Formula, Space group, Functional, Mean atomic volume [Å³ per atom], lab value
Ga2SrS2Se2, Cccm, r2SCAN+D4, 25.1, -
Bi4GaIn3, I-42m, PET-OMat-S (machine-learned potential), 38.7, -
Al2CuTi3C, Fd-3m, r2SCAN meta-GGA, 13.6, -
Ga3AuBa, I4mm, optB86b-vdW, 22.6, -
NbTa3N4O4, P1, r2SCAN meta-GGA, 10.7, -
ilmenite-type LN, -, r2SCAN meta-GGA, 11.1, volume = 11.26 Å³/atom (diffraction)
AlCuPtZr, F-43m, r2SCAN meta-GGA, 15.9, -
ZnBeSe2, R3m, r2SCAN+D3(BJ)-ATM+SOC, 19.7, -
W2AmCuO8, P-1, r2SCAN meta-GGA, 13.2, -
CdHgSeS, Cc, r2SCAN meta-GGA, 27.4, -
manganese orthoborate, Pnnm, r2SCAN+U, 10.5, volume = 10.44 Å³/atom (diffraction)
Ga2NiY3, Pnma, r2SCAN meta-GGA, 22.8, -
Rh2CoTe2, Ibam, r2SCAN meta-GGA, 17.3, -
MgGa2, I4/mmm, r2SCAN+SOC, 18.4, MgGa2 (P63/mmc): volume = 19.01 Å³/atom (diffraction)
MgVF5, C2/c, r2SCAN meta-GGA, 12.2, -
Co5La, Cmmm, r2SCAN meta-GGA, 14.8, Co5La (P6/mmm): volume = 14.96 Å³/atom (diffraction)
IrAlBa2O6, Fm-3m, r2SCAN meta-GGA, 12.3, -
Bi2Pd3Hf3Sb, P-6, PET-OMat-S (machine-learned potential), 20.9, -
SrCdInCl5, C2/c, r2SCAN+rVV10, 31.5, -
InPt4La2Si3, P-4m2, r2SCAN meta-GGA, 19.3, -
AgHg2TlSe2S2, Cm, MS0, 27.5, -
Be2PtRu, Fm-3m, r2SCAN meta-GGA, 10.9, -
cobalt diboride, Pmmn, r2SCAN meta-GGA, 7.7, -
barium tritelluride, P-421m, AM05, 33.4, -